Au$_3$Cd (space group No. 221) | r2SCAN meta-GGA | volume 18 Å³ per atom; vs experimental value: Au3Cd (P4/mmm): volume 17.46 Å³/atom (diffraction)
Be$_2$VO$_3$F$_3$ (space group No. 24) | r2SCAN meta-GGA | computed electronic band gap 2.9 eV
Al$_3$As$_2$Sb (space group No. 119) | DFT (PBEsol) | isotropic aggregate V$_S$ 2.989 km/s | Debye characteristic temperature from elastic data 338.9 K
TiNbCN (space group No. 109) | PET-OMat-S (machine-learned potential) | bulk modulus B$_0$ 269 GPa
lithium monophosphide (space group No. 14) | r2SCAN meta-GGA | net spin moment 0.0 μ_B/atom
LaAcBr$_4$F$_2$ (space group No. 187) | r2SCAN+rVV10 | density ρ 5.41 g/cm3 | E$_{compound}$ − E$_{competing}$ phases 21 meV per atom | energy of cohesion 5.06 eV atom⁻¹
silver bifluoride (space group No. 166), lattice fixed to that of NaHF$_2$ | DFT (PBE) | elastic tensor component C$_{11}$ 52.36 GPa | elastic tensor component C$_{12}$ 95.15 GPa | elastic tensor component C$_{13}$ 98.07 GPa | elastic tensor component C$_{33}$ 110.4 GPa | elastic tensor component C$_{44}$ -19.76 GPa
2H-LiNbSe$_2$ (space group No. 194) | r2SCAN meta-GGA | density ρ 5.87 g/cm3 | energy of cohesion 4.51 eV atom⁻¹